At the r²SCAN level, In₉Ni₄Mg₁₁ [Cmmm, #65] shows an average volume per atom of 20.0 Å³ per atom.

According to BEEF-vdW, LaCsS₂O₈ [P-3m1, #164] has an average volume per atom of 20.8 Å³ per atom. Experiment gives LaCsS2O8 (P21/c) a volume of 15.53 Å³/atom (diffraction).

At the PET-OMat-S (machine-learned potential) level, AgLuTe₂ [P-3m1, #164] shows an average volume per atom of 28.2 Å³ per atom.

According to r²SCAN, ZnCaSi₂O₆ clinopyroxene has an average volume per atom of 11.1 Å³ per atom. Measurements on ZnCaSi2O6 (C2/c) find a volume of 11.18 Å³/atom (diffraction).

According to r2SCAN+rVV10, Sn₃Bi₄Te₄ [R-3m, #166] has an average volume per atom of 33.0 Å³ per atom.

According to HSE06, ordered Sn₀.₉Si₀.₁ [R3m, #160] (ε_biax = +3% in the (0001) plane) has an average volume per atom of 35.1 Å³ per atom.

At the r2SCAN+rVV10 level, RaRb₆I₈ [Fm-3m, #225] shows an average volume per atom of 52.1 Å³ per atom.

According to r²SCAN, Ba2CaSb2 [P-3m1] has an average volume per atom of 41.4 Å³ per atom.

According to r²SCAN, Sm2Ru2O7 [Fd-3m] has an average volume per atom of 12.4 Å³ per atom.

According to PBEsol, CuNi [I4₁/amd, #141] has an average volume per atom of 10.8 Å³ per atom.

At the r2SCAN+rVV10 level, Zn₂CdSe₃ [Cc, #9] shows an average volume per atom of 24.2 Å³ per atom.

According to r²SCAN, AuCa₈B₅N₁₀ [P4/mmm, #123] has an average volume per atom of 15.1 Å³ per atom.